Calculations on SrGeN2 (I-42d) with r2SCAN yield a Ge 4s PDOS per atom integrated over occupied states of 0.9, an occupied Ge 4s band center relative to the valence band maximum of -9.87 eV, a Ge 4p PDOS per atom integrated over occupied states of 1.3, an occupied Ge 4p band center relative to the valence band maximum of -3.80 eV, a N 2p PDOS per atom integrated over occupied states of 4.5 and an occupied N 2p band center relative to the valence band maximum of -2.09 eV. With r2SCAN, we obtain for PtW8 (I4/mmm) (at p = 12 GPa) a volume of 15 Å³/atom. Calculations on lead metastannate (C2/m) ((001) biaxial strain, ε = +0.75%) with HSE06 yield a theoretical direct gap E_g,dir of 3.194 eV. Experimentally, unstrained PbSnO3 (Fd-3m) has a band gap of 2.8 eV (powder, UV-vis diffuse reflectance). With r2SCAN+rVV10 with HSE06 band edges, we obtain for an aluminum(111)/lithium chloride (001) (rock salt type) stack a Schottky barrier to the conduction band of 3.77 eV. With r2SCAN, we obtain for InCuTlF6 (Imma) an average electron effective mass of 3.20 m_e. With r2SCAN, we obtain for CoMoTi2 (P4/mmm) a reflectivity (450 nm) of 58 %, a reflectivity (550 nm) of 59 %, a reflectivity (633 nm) of 58 % and a reflectivity (650 nm) of 59 %. Calculations on NaPaI4 (C2/m) with r2SCAN+rVV10 yield an E_f of -1.2 eV per atom. With SOGGA, we obtain for AlTi2 (P-62m) a volume of 16 Å³/atom. With r2SCAN+rVV10, we obtain for RhMnSe4 (P2/m) a Drude plasma frequency of 2.68 eV, an rms band velocity at the Fermi level of 3.62 ×10⁵ m/s, a resistivity–mean free path product (ρλ) of 26.4 ×10⁻¹⁶ Ω m², a minimum unscreened plasma frequency of 2.10 eV, a largest intraband plasma frequency of 2.97 eV and a ρ_0λ along the best axis of 21.6 ×10⁻¹⁶ Ω m². Calculations on 6H hexagonal perovskite MoCr2Ba3O9 (for T = 300 K) with r2SCAN+U yield a lattice contribution to the thermal conductivity of 6.4 W/m·K, a κ_lat without phonon-isotope scattering of 6.6 W/m·K, a κ_ph with boundary scattering for 100 nm grains of 4.0 W/m·K, a lattice thermal diffusivity α_L of 2.6 mm²/s, a volumetric heat capacity at constant volume of 2.50 MJ/(m³ K) and a mode-heat-capacity-weighted average anharmonic linewidth as a percentage of frequency of 1.2. With r2SCAN, we obtain for La2Si3O9 (P63/m) a theoretical density of 4.15 g cm⁻³, a formation energy with respect to competing phases of 43 meV per atom and a cohesive energy per atom of 6.73 eV per atom. With r2SCAN, we obtain for Cu2Pd2Ti (C2/m) a titanium electric field gradient (V_zz) of 1.92 ×10²¹ V/m², a η_Q(Ti) of 0.02, a Ti quadrupolar coupling constant C_Q (absolute value) of 11.5 MHz, a highest-frequency Ti NQR line of 2.45 MHz, a palladium electric field gradient (V_zz) of -6.92 ×10²¹ V/m² and a η_Q(Pd) of 0.45. With r2SCAN, we obtain for ZnNi2Ba (R-3m) a bulk modulus of 66 GPa. With PBEsol, we obtain for MgK2Rb2P2 (R-3m) (in the unit cell of Rb2K2CdP2) a Voigt–Reuss–Hill shear modulus of 7.30 GPa, a Young's modulus (Voigt–Reuss–Hill average) of 19.09 GPa, an elastic stiffness constant C11 of 28.70 GPa, an elastic stiffness constant C12 of 12.12 GPa and an elastic stiffness constant C13 of 7.17 GPa. Calculations on Ag on Sn's site in Ag2BeSnS4 (I-4) with HSE06 yield a (2-/3-) triple acceptor level above the valence band of 1.94 eV and a (2-/3-) triple acceptor level below the conduction band of 0.13 eV. Calculations on Sn5Ti3S12 (Pm) with r2SCAN+rVV10 yield a B/G of 1.65, a P-wave velocity V_P of 3.88 km s⁻¹, a sound velocity v_T (shear mode) of 2.25 km s⁻¹, a mean sound velocity v_m of 2.50 km s⁻¹, a T_Debye of 265 K and a minimum phonon thermal conductivity of 0.59 W/m·K. Calculations on Au2AgMg3YGd2 (Amm2) with r2SCAN yield a gadolinium electric field gradient (V_zz) of 6.84 ×10²¹ V/m², a η_Q(Gd) of 0.32, a Gd quadrupolar coupling constant C_Q (absolute value) of 210 MHz, a highest-frequency Gd NQR line of 107 MHz, an yttrium electric field gradient (V_zz) of 3.24 ×10²¹ V/m² and a η_Q(Y) of 0.08. With band alignment in G0W0 (on r2SCAN's bands), we obtain for α-strontium orthophosphate (0001) (R-3m) an E_vac − E_VBM (G0W0, lowest-energy surface) of 6.45 eV and a surface EA (G0W0) of -2.43 eV. Calculations on the (11-20) surface of In2CuAu3Sn3 (P3m1) (6.9 Å film) with PBEsol yield a surface formation energy of 0.7 J/m². Calculations on Ga3Zn3Nb2 (Pmmm) with r2SCAN yield a bulk modulus of 138 GPa. With r2SCAN with HSE06 band edges, we obtain for a Zr dopant on an Y site in BiY3O7 (P-1) (2i site at (0.46, 0.99, 0.25), in equilibrium with the host's decomposition products) a formation energy with the Fermi level at midgap of -0.04 eV. Calculations on free carriers (electrons) in SnCuSm (P6_3mc) with HSE06 yield a thermoelectric power at 900 K and a carrier density of 1e+18 cm⁻³ of -27 uV/K, a thermoelectric power at 900 K and a carrier density of 1e+19 cm⁻³ of -27 uV/K, a thermoelectric power at 900 K and a carrier density of 1e+20 cm⁻³ of -29 uV/K and a thermoelectric power at 900 K and a carrier density of 1e+21 cm⁻³ of -37 uV/K. Calculations on IrFe3Hf2 (P6_3/mmc) with r2SCAN yield a theoretical density of 13.36 g cm⁻³, a formation energy with respect to competing phases of 38 meV per atom, a cohesive energy per atom of 6.08 eV per atom and a total density of states (TDOS) at E_F of 0.53 per eV per atom. Calculations on In2CrWO8 (Cmmm) with r2SCAN+U yield an energy offset ΔE to the next same-spin valence band of 0.37 eV. Calculations on GaNF (C2/m) with r2SCAN0 yield a theoretical direct gap E_g,dir of 5.062 eV. With r2SCAN+rVV10, we obtain for AlGaAs2(001) [zincblende (100)] covered by BST50(110) [perovskite (100)] a shortest nearest-neighbour distance across the interface of 1.87 Å. Calculations on Sn3AlMn2Si3 (I4/mmm) with PBEsol+DMFT at 600 K with a fixed double counting yield a proportion of states on the magnetic ions at the poorer edge of the DMFT band gap, defined as 0 if the gap is absent or set by a broad band of 0.00 %. With r2SCAN, we obtain for MnZn2Te3 (P3m1) a Curie-Weiss temperature θ_CW of -392 K. Calculations on MoAs2Te2 (P63/mmc) with HSE06 yield a theoretical direct gap E_g^dir of 1.42 eV. Calculations on Lu3O4At (P4/mmm) with r2SCAN yield a Voigt–Reuss–Hill shear modulus of 35.96 GPa, a Young's modulus (Voigt–Reuss–Hill average) of 92.90 GPa, an elastic stiffness constant C11 of 209.0 GPa, an elastic stiffness constant C12 of 72.76 GPa and an elastic stiffness constant C13 of 23.09 GPa. Calculations on Fe2BaH6 (P6/mmm) with r2SCAN yield a d_NN(Fe–H) of 1.70 Å and a d_NN(Ba–H) of 2.73 Å. Calculations on Ac2UNpN6 (Fm-3m) with r2SCAN yield a volume of 16 Å³/atom.